Simulation summary

- Mg2Ge3O6(OH)4 (P1): r²SCAN G 102 GPa, E-modulus 249 GPa
- K2S (Fm-3m), at 4 GPa: PET-OMat-S (machine-learned potential) cell volume per atom 29.7 A^3/atom [measured: K2S (Fm-3m) at ambient pressure: volume 33.65 Å³/atom (diffraction)]
- trigonal AuCo₂LiO₄ (P3̄m1): r2SCAN+U net magnetic moment μ 0.00 Bohr magnetons per atom
- Li2CaHfO4 (C2/m): PBEsol mass density 5.38 g/cc
- Ce3B14 (Cmmm): PBE cell volume per atom 10.6 A^3/atom
- ZrB2 (P6/mmm), on the lattice of TaB2: r²SCAN phonon resistivity ρph perpendicular to c at T = 300 K 3.145 μΩ·cm, phonon-limited resistivity along the c axis at 300 K 4.016 μΩ·cm, electron-phonon coupling parameter 0.110, electron mean free path λ (300 K) 68.96 nm [measured: unstrained ZrB2 (P6/mmm): resistivity 9.2 μΩ cm (298 K)]
- tetragonal Mn₂LiP₂ (P4̄m2): r²SCAN maximum local moment m_max 3.92 μ_B, magnetisation μ0M 0.00 T, absolute DOS spin polarization at EF 0.0 %, energy change from FM to the most stable non-FM ordering -30 meV per magnetic atom
- monoclinic ordered Hf₀.₂₅Ti₀.₇₅O₂ (P2), uniaxial strain ε = -1% along [001]: GFN1-xTB (tight binding) theoretical lowest direct bandgap 1.818 eV